Calculated properties

[r2SCAN+rVV10] NiSeCl in Pmmn: formation enthalpy = -0.62 eV per atom
[r²SCAN] ScRh6Al5 in Cmmm: unscreened Drude plasma energy = 4.06 eV, lowest unscreened intraband plasma energy over electric-field directions = 3.72 eV, ħω of the lowest plasmon = 19.12 eV, solar absorptance α_s (opaque) = 49 %, visible light transmittance of a 10 nm film = 30 %, energy width ΔE of the hyperbolic window = 0.00 eV
[r²SCAN] Li2BaSn in Pmmn: density = 3.94 g/cm3, E_hull (compound itself excluded from the hull) = -29 meV/atom, cohesive energy (E_coh) = 2.68 eV per atom, density of states at the Fermi level = 0.07 per eV per atom
[r2SCAN+rVV10] CuSbS2 in C2/c, 121Sb Mössbauer spectrum: Sb Mössbauer isomer shift with respect to InSb = -4.83 mm/s, Sb Mössbauer quadrupole coupling constant e²qQ = 10.21 mm/s, principal EFG component V_zz at the Sb site = -23.3 ×10²¹ V/m², EFG asymmetry (Sb) = 0.14
[GFN1-xTB (tight binding)] ST12 Ge, +1.12% shear, axes [110] and [001]: calculated electronic band gap = 0.52 eV
[HSE] C18H13BrN2O in P-1: calculated electronic band gap = 3.61 eV
[r²SCAN] Y2Ir5GeB2 in P4/mbm: cell volume per atom = 14.4 Å^3/atom
[r2SCAN+rVV10] amorphous As27Ge22Se42Te9 (remark: a learned potential made the glass): density = 4.608 g/cm3, modulus of elasticity in tension = 21.3 GPa, ⟨CN⟩ = 2.72, bond length averaged over all bonds = 2.456 Å, per-atom formation energy = -0.0734 eV per atom
[r2SCAN+rVV10] Rb2KTl3Br6 in C2/m: distance to the convex hull = 23 meV/atom, cohesive energy (E_coh) = 2.99 eV per atom, density = 4.84 g/cm3, formation energy with SOC = -1.401 eV per atom
[AM05] Al6AsSb5 in Pmm2: calculated largest spacing between adjacent energy levels near the Fermi level = 0.850 eV, calculated energy separation between the highest filled and lowest empty states = 0.850 eV
[r²SCAN] Ca2Ni3RhAs4 in P-4m2: magnetization M = 0.00 μB per atom
[B3PW91] LaScO3 in R-3: calculated electronic band gap = 5.85 eV [experiment: LaScO3 (Pnma): band gap = 6.0 eV (onset of optical conductivity)]
[r²SCAN] SrAu2P4 in Fddd: energy spacing of the two uppermost valence bands = 1.25 eV
[HSE] Zn5S2SeTe2 in Cm, -2% biaxial strain in the (001) plane: lowest ω_opt(Γ) (< 0 if imaginary) = 50.22 cm^-1
[r²SCAN] Sr2TaO4 in I4/mmm: magnetization M = 0.00 μB per atom
[r2SCAN+rVV10] AgInTe1.8S0.2 in I-42d, random alloy: mixing energy = 7.9 meV/atom, mixing enthalpy interaction parameter = 0.175 eV per shared site, density = 5.89 g/cm3, relative volume of mixing ΔV_mix/V_Vegard = -0.2 %
[r²SCAN] PrZnSn in P6_3/mmc: ħω_p = 2.12 eV, RMS Fermi velocity = 4.77 ×10⁵ m/s, bulk resistivity × electron mean free path = 55.4 ×10⁻¹⁶ Ω m², lowest plasma frequency ω_p = 1.40 eV, ω_p,max = 2.40 eV, best-axis ρλ = 45.1 ×10⁻¹⁶ Ω m²
[r²SCAN] InAl2P3 in Cc (remark: signs depend on the cell's orientation): piezoelectric matrix element d11 (strain-charge form) = -0.2 pC/N, piezoelectric matrix element d12 (strain-charge form) = 0.2 pC/N, piezoelectric matrix element d13 (strain-charge form) = 0.1 pC/N, piezoelectric matrix element d15 (strain-charge form) = -0.2 pC/N, piezoelectric matrix element d24 (strain-charge form) = -0.4 pC/N, piezoelectric matrix element d26 (strain-charge form) = 0.4 pC/N
[HSE] ScHfV2P2 in I4mm (remark: without LO-TO splitting): ω_max(Γ) = 387 cm^-1
[GGA-PBEsol] GaAl7N8 in Fmm2, neutral N vacancy (site 2 of 5), 64-atom cell (remark: doubtful: the cell isn't fully relaxed): calculated largest spacing between adjacent energy levels near the Fermi level = 1.996 eV, calculated energy separation between the highest filled and lowest empty states = 0.469 eV
[r²SCAN] huntite-type GdFe3(BO3)4, 155Gd Mössbauer spectrum: Gd Mössbauer isomer shift with respect to a source in SmPd3 = 0.57 mm/s, Gd Mössbauer quadrupole coupling constant e²qQ = -4.11 mm/s, principal EFG component V_zz at the Gd site = -9.34 ×10²¹ V/m², EFG asymmetry (Gd) = 0.00
[r²SCAN] Y4PdAl in F-43m: elastic constant C11 = 102 GPa, elastic constant C12 = 42.7 GPa, elastic constant C44 = 26.0 GPa
[r²SCAN] Ca2MgAu4Sn3 in P-4m2: colour parameter L* = 77, CIELAB a* (+ red, − green) = 3, b* = -1, C* = 3
[HSE12s] Mo4WRu in P4/mmm, lattice fixed to that of Ta4WRu: calculated electronic band gap = 0.00 eV
[r²SCAN] TbCuS2 (102) surface in P2_1/c, top layer Cu, then Tb, from the bulk band edges (remark: 4f levels left out): surface ionization energy = 4.78 eV
[PET-OMAD-S (machine-learned potential)] In2GaAlO6 in P-6m2, +0.8% biaxial strain in the (0001) plane: cell volume per atom = 11.4 Å^3/atom
[HSE] MgLuNO in P4/mmm: calculated E_g (direct) = 2.141 eV
[r²SCAN] Ca2Rh3P3 in Immm, (116) surface: E_surf = 1.10 J m⁻²
[r2SCAN+rVV10] AuTlBr4 in C2/m, biaxially strained by -2.25% in the (010) plane, cell otherwise fixed: lowest ω_opt(Γ) (< 0 if imaginary) = 41.38 cm^-1
[r2SCAN+rVV10] RbSO2Br in Pmmn: per-atom electron population of the occupied O(2p) states = 4.8, occupied O 2p band centre relative to the VBM = -4.21 eV
[r2SCAN+U+rVV10] V2W3O14 in R-3m: density = 5.58 g/cm3
[r2SCAN+rVV10] YSbTe in I4/mmm: per-atom electron population of the occupied Te(5p) states = 4.5, centre of gravity of the occupied Te 5p states with respect to the Fermi energy = -2.51 eV